{"compound": "Li8N2Te", "space_group": "I41md", "system": "Te vacancy", "method": "hybrid DFT (HSE06)", "transition level above valence band (+2/+1) [eV]": 0.91, "transition level below conduction band (+2/+1) [eV]": 2.48, "transition level above valence band (+1/0) [eV]": 1.54, "transition level below conduction band (+1/0) [eV]": 1.85}
{"compound": "K2NaCeCl6", "space_group": "P21/c", "method": "r2SCAN+U", "field gradient Vzz (K) [×10²¹ V/m²]": -0.81, "field gradient's asymmetry (K)": 0.73, "quadrupole coupling size (K) [MHz]": 1.17, "highest NQR line (K) [MHz]": 0.638, "field gradient Vzz (Na) [×10²¹ V/m²]": 0.11, "field gradient's asymmetry (Na)": 0.71}
{"compound": "β-silicon triboride(1 1 0)", "system": "terminated by B over 2 B, from the bulk band edges", "method": "hybrid DFT (HSE06)", "surface electron affinity [eV]": 3.0}
{"compound": "C₈H₆O₄", "space_group": "P2₁/c, #14", "method": "hybrid DFT (HSE06)", "computed least direct gap [eV]": 3.80, "computed band gap with spin-orbit coupling [eV]": 3.65}
{"compound": "C₆H₂F₄O₂", "space_group": "P2₁/c, #14", "system": "pressurized to 2 GPa", "method": "rVV10", "remark": "doubtful", "hole mass (harmonic mean over directions) [m_e]": 6.365}
{"compound": "Sr₃Mg₂Cu₂As₄", "space_group": "P3̄m1, #164", "system": "Pm_Sr, 1a site, fractional coordinates 0, 0, 0, growth limit where the defect forms most readily", "method": "r2SCAN with HSE06 band edges", "formation energy with Fermi level in mid gap [eV]": 1.00}
{"compound": "GdIrCl₆", "space_group": "C2, #5", "method": "r2SCAN+rVV10", "electron mass (at 6° from [101]) [m_e]": 1.3, "electron mass (along b) [m_e]": 6.0, "electron mass (at 5° from [10−1]) [m_e]": 26}
{"compound": "hexagonal Ti₂AlC(0001) on top of cubic InP(111)B", "method": "r2SCAN+rVV10", "remark": "this method failed a lab check: work of separation", "work of separation [J/m²]": 3.92}
{"compound": "Sr₆Sn₂NH", "space_group": "Fm3̄m, #225", "system": "temperature: 600, bands: hse06, carriers: holes, doping: 19", "method": "strained cells' stresses (r2SCAN)", "longitudinal modulus, as AMSET was given it [GPa]": 79}
{"compound": "disilicon tritelluride", "space_group": "P3̄1m, #162", "method": "r2SCAN+D4", "net moment [μB per atom]": 0.0}
{"compound": "YMoN3", "space_group": "P21/m", "method": "DFT (r2SCAN)", "elastic constant (C11) [GPa]": 184, "elastic constant (C12) [GPa]": 95.9, "elastic constant (C13) [GPa]": 92.0, "elastic constant (C22) [GPa]": 251, "elastic constant (C23) [GPa]": 113, "elastic constant (C33) [GPa]": 182}
{"compound": "AlBP₂", "space_group": "P3m1, #156", "system": "+1% axial strain in the [11̄00] direction", "method": "PET-OMAD-S (machine-learned potential)", "volume [Å³ per atom]": 16}
{"compound": "C₄H₄O₅N", "space_group": "P1̄, #2", "method": "r2SCAN+rVV10", "computed band gap [eV]": 2.9}
{"compound": "SrCo₂Pb₂", "space_group": "I4/mmm, #139", "method": "MS2", "density of states within about 0.2 eV of the Fermi level [states/eV per atom]": 0.377}
{"compound": "Hf₄ZnC₂P", "space_group": "P6̄m2, #187", "method": "DFT (r2SCAN)", "absorption of a small sphere in water (400 to 700 nm) [μm²/μm³]": 15, "absorption of a small sphere in water (700 to 1350 nm) [μm²/μm³]": 9.0}
{"compound": "Sc₅RhCu₄", "space_group": "P4/mmm, #123", "method": "DFT (r2SCAN)", "interband ε2 (0.5 eV)": 81, "interband ε2 (0.75 eV)": 26, "interband ε2 (1 eV)": 13, "interband ε2 (1.25 eV)": 11, "interband ε2 (1.5 eV)": 8.9, "interband ε2 (2 eV)": 7.0}
{"compound": "tetragonal SRO", "space_group": "I4/mcm, #140", "system": "pressurized to 1.5 GPa", "method": "LDA+SOC", "net moment [μB per atom]": 0.2, "measured": "SrRuO3 (orthorhombic distorted perovskite (GdFeO3 type), Pnma) at ambient pressure: saturation moment per atom 0.28 μB (high-field magnetization)"}
{"compound": "BaCdBi2", "space_group": "I4/mmm", "method": "r2SCAN+rVV10", "shear modulus [GPa]": 23, "Young's modulus [GPa]": 57}
{"compound": "V3Fe3C", "space_group": "Fd-3m", "method": "r2SCAN + SOC", "orbital moments (spins along a, V) [μB]": -0.023}
{"compound": "Sc3SeI4Cl3", "space_group": "P3m1", "method": "r2SCAN+rVV10", "electron mass (in the ab plane) [m_e]": 1.3}
{"compound": "CdHg₂Te₃", "space_group": "P3̄m1, #164", "method": "optB88-vdW", "remark": "doubtful", "density of states within about 0.2 eV of the Fermi level [states/eV per atom]": 0.545}
{"compound": "PtTe", "space_group": "Cmcm", "method": "DFT (r2SCAN)", "remark": "metallic, and in good metals electrons carry most of the heat", "electronic thermal conductivity by Wiedemann Franz at 300 K [W/(m K)]": 64, "bulk over shear modulus": 2.85, "longitudinal sound speed [km/s]": 3.42, "transverse sound speed [km/s]": 1.67, "mean sound speed [km/s]": 1.88, "Debye temperature [K]": 198, "minimum lattice thermal conductivity [W/(m K)]": 0.47}
{"compound": "VMn₂Rh₃", "space_group": "Pmmm, #47", "method": "DFT (r2SCAN)", "nearest neighbours (Mn–Rh) [Å]": 2.62, "nearest neighbours (V–Rh) [Å]": 2.62}
{"compound": "diamond-cubic germanium", "system": "F_Ge", "method": "r2SCAN with HSE06 band edges", "remark": "further charges may be stable", "transition level below conduction band (-1/-2) [eV]": 0.15, "transition level below conduction band (-2/-3) [eV]": 0.13}